Ti₂AlC MAX phase, P-on-C substitution (PC), 1-in-8 replacement; PET-OMat-S (machine-learned potential); substitution energy E_sub: 1.1 eV
K2Ga3 (I4/mmm); r2SCAN+rVV10; bulk elastic modulus: 28 GPa
CuSe (C2/c); HSE06; crystallographic density D_x: 5.08 g cm⁻³; vs measured: CuSe (klockmannite, P63/mmc): density = 6.122 g/cm³ (298 K, X-ray density)
tetragonal RhNbO₄ (I4₁md); r²SCAN; net magnetization: 0.0 μ_B/atom
D022 titanium trialuminide (I4/mmm), under an applied pressure of 9 GPa; GGA-PBE; lowest q = 0 optical phonon frequency ν_opt (minus sign if imaginary): 218.5 1/cm
tetragonal AcCuSb₂ (P4/nmm); r²SCAN; electron-phonon resistivity at 300 K: 66 micro-ohm cm
monoclinic NaLiZnCl₄ (Pc); DD-r2SCANH with spin-orbit coupling; excess of the smallest direct bandgap over the fundamental bandgap at the DD-r2SCANH level: 0.00 eV
tetragonal V₃NbN₄ (P4/mmm); GFN1-xTB (tight binding); average volume per atom: 8 Å^3/atom
cubic palladium monogermanide (Pm-3m); r²SCAN; minimum principal-axis plasma energy ħω_p,min: 7.93 eV; solar absorptance of a flat surface: 24 %; LSPR quality factor −ε′/ε″ (λ = 800 nm): 1.99; reflectance at 800 nm: 87 %; T_vis (daylight, 10 nm thick film): 43 %; polarization contrast in reflectance at 800 nm: 0 points
Cu4NH (P-43m), -2.4% biaxial strain in the (001) plane; GGA-PBEsol; lowest q = 0 optical phonon frequency ν_opt (minus sign if imaginary): 65.94 1/cm
tetragonal Ba₂ReO₄ (I4/mmm); r²SCAN; net magnetization: 0.0 μ_B/atom
rocksalt magnesium sulfide (Fm-3m); LDA; bulk elastic modulus: 84 GPa; vs measured: bulk modulus = 78.9 GPa
fcc iridium (Fm-3m), under an applied pressure of 5 GPa; r²SCAN; average volume per atom: 14 Å^3/atom; vs measured: Ir (Fm-3m) at ambient pressure: volume = 14.15 Å³/atom (diffraction)
monoclinic NaTiO(AsO₄) (Cc); r²SCAN; high-frequency dielectric constant: 3.87; frequency of the lowest-lying optic mode at the zone centre: 76 1/cm; highest Γ-point phonon frequency including LO–TO splitting: 949 1/cm
orthorhombic NaWO₂N (Pmc2₁); r2SCAN+rVV10; E_f: -1.8 eV atom⁻¹
rhombohedral Rb₂Pb₂Se₃ (R3); r2SCAN+rVV10; net magnetization: 0.0 μ_B/atom
trigonal Sn₂Te (P-3m1), spin-restricted; r²SCAN; crystallographic density D_x: 6.73 g cm⁻³; cohesive energy: 2.92 eV atom⁻¹; density of states at the Fermi level: 0.517 per eV per atom
trigonal Al₃AsSb₂ (P3m1); GGA-PBEsol; calculated minimum direct energy gap: 0.386 eV
rocksalt lanthanum monoselenide; GGA-PBEsol; bulk elastic modulus: 78 GPa; vs measured: bulk modulus = 74 GPa (powder, synchrotron X-ray diffraction in a diamond anvil cell)
tetragonal TiTaZrAl₅ (P4/mmm); PET-OMAD-S (machine-learned potential); bulk elastic modulus: 110 GPa
tetragonal plutonium tetraboride (P4/mbm); GGA-PBE; E_f: -0.5 eV atom⁻¹
kroehnkite Na₂Cu(SO₄)₂·2H₂O; r²SCAN; average volume per atom: 10 Å^3/atom; vs measured: volume = 10.13 Å³/atom (diffraction)
IrNi3Ge2Si2 (Pm); GGA-PBEsol; a-axis lattice constant: 5.264 angstrom; unit-cell edge length b: 3.409 angstrom; lattice parameter c: 5.839 angstrom; β (conventional cell): 90.37 deg
monoclinic BiSbSeTe₂ (Pm), two-dimensional (2D) nanosheet, 1 monolayer; r2SCAN+D3(BJ); energy of cleavage: 0.3 J m-2